First-principles data

crystal  symmetry  system  functional  mean atomic volume [Å³/atom]  measured
Gd3Mn3Cl  P-6m2  -  DFT-PBE  24.0  -
Ge2SiC  P-4m2  ε_biax = +1.5% in the (001) plane  GFN1-xTB (tight binding)  18.3  -
TlLuSCl2  Pnma  -  r²SCAN+rVV10  26.0  -
AgCuIn2  Pmm2  -  DFT-PBEsol  18.6  -
Pa3Ge7Si2  Amm2  -  DFT-r2SCAN  20.0  -
Y2NiO2  I4/mmm  -  DFT-r2SCAN  17.4  -
delafossite palladium cobalt oxide  R-3m  -  r²SCAN+rVV10  10.1  -
PrLuTe3  Cmcm  -  DFT-PBE  32.8  -
Li3Au  Fm-3m  -1.5% [001] uniaxial strain  PET-OMAD-S (machine-learned potential)  15.0  unstrained Li3Au (Fm-3m): volume = 15.64 Å³/atom (diffraction)
Cd2ZnGe  F-43m  -  DFT-PBEsol  19.4  -
SbAsO2F2  P-1  -  r²SCAN+D4  15.5  -
Li4ICl3  Pm-3m  -  DFT-PBE  20.1  -
LuSbO4  C2/c  -  DFT-r2SCAN  12.0  -
Cs2RbAlCl6  Fm-3m  -  r²SCAN+rVV10  30.9  -
Ag2CuTaSe4  P-42m  -  DFT-r2SCAN  27.4  -
CsRb2BN2  I4/mmm  -  r²SCAN+rVV10  22.7  -
RbMn2SbS  I4mm  -  DFT-r2SCAN  26.4  -
ordered Ga0.5Al0.5P  P3m1  ε_biax = +1% in the (0001) plane  PET-OMat-S+D3(BJ) (machine-learned potential)  20.6  -
Pt4Pd  C2/m  ε_biax = +0.5% in the (001) plane  DFT-PBEsol  15.0  -
TeI2Br  P-421m  -  r²SCAN+D4  43.4  -
BaAg2SnSb  I4mm  -  DFT-PBEsol  26.2  -
cadmium tin diarsenide  Pmc21  -  DFT-PBE  29.4  -
HgGeSe3  C222  -  r²SCAN+rVV10  27.2  -
Li2O  Fm-3m  at 2 GPa  DFT (LDA)  7.4  Li2O (Fm-3m) at ambient pressure: volume = 8.23 Å³/atom (diffraction)
YTi2Ge  Cmcm  -  DFT-PBE  20.3  -
Y2CoGe2  C2/m  -  DFT-r2SCAN  19.8  -
NaTl3Cl4  Pm-3m  -  DFT-r2SCAN  31.5  -
gallium monoarsenide  -  -  PET-OMat-S (machine-learned potential)  23.8  volume = 22.59 Å³/atom (diffraction)
Hg3Zn5S8  P3m1  +3% biaxial strain in the (0001) plane  DFT-PBE  23.5  -
IrCu2Al3  P4/mmm  -  DFT-PBEsol  13.1  -
Na2Ni3O5  C2/m  -  r²SCAN+U  9.6  -
Cs2Pb2ClF5  P4mm  -  DFT-r2SCAN  25.5  -